The ionization energy is 581 kJ/mol for holmium, 589 kJ/mol for erbium, 597 kJ/mol for thulium, 603 kJ/mol for ytterbium, 524 kJ/mol for lutetium and 659 kJ/mol for hafnium.